Calculated properties

* hexagonal NbTe2 (P63/mmc): HSE06 hybrid DFT calculated bandgap energy 0.0 eV [measured: NbTe2 (C2/m): band gap = 0 eV (a metal, no gap)]
* Sr2V0.467Co0.533O4 (I4/mmm), random alloy: HSE06 hybrid DFT (remark: One of its two starts of the spins gave no result, and may have been far lower, so its energies are only upper limits) calculated bandgap energy 1.3 eV
* tetragonal Sc3TiAu4 (P4/mmm), on the lattice of Sc3TiIr4: HSE06 hybrid DFT calculated bandgap energy 0.0 eV
* YBiF6 (Fm-3m): r2SCAN meta-GGA calculated bandgap energy 6.0 eV
* monoclinic Ga3BN4 (Cm): HSE06 hybrid DFT calculated bandgap energy 3.7 eV
* trigonal Li2Pt2Ti2O9 (P-3c1): r2SCAN meta-GGA calculated bandgap energy 2.0 eV
* Ru3Zn (P-6m2), +2% biaxial strain in the (10-10) plane: r2SCAN meta-GGA calculated bandgap energy 0.0 eV
* tetragonal CeSeBr (P4/nmm): r2SCAN meta-GGA calculated bandgap energy 0.0 eV
* monoclinic FeV2TeS5 (Cm): rVV10 calculated bandgap energy 0.0 eV
* orthorhombic Sr2Si: HSEsol calculated bandgap energy 0.7 eV
* monoclinic TiNb5C4 (C2/m): r2SCAN meta-GGA calculated bandgap energy 0.0 eV
* cubic Sr4Fe3MoO12 (Im-3m): HSE06 hybrid DFT calculated bandgap energy 1.3 eV
* RbKCdO2 (I4mm): HSE03 calculated bandgap energy 2.7 eV
* SrLa3Al8 (P3m1): r2SCAN meta-GGA calculated bandgap energy 0.0 eV
* tetragonal Y2NBi (100) surface (P4/nmm), 4.5 Å film: HSEsol calculated bandgap energy 1.3 eV
* Sc4AsSb2Bi (P2/m), -1.2% biaxial strain in the (001) plane: DFT-LDA calculated bandgap energy 0.0 eV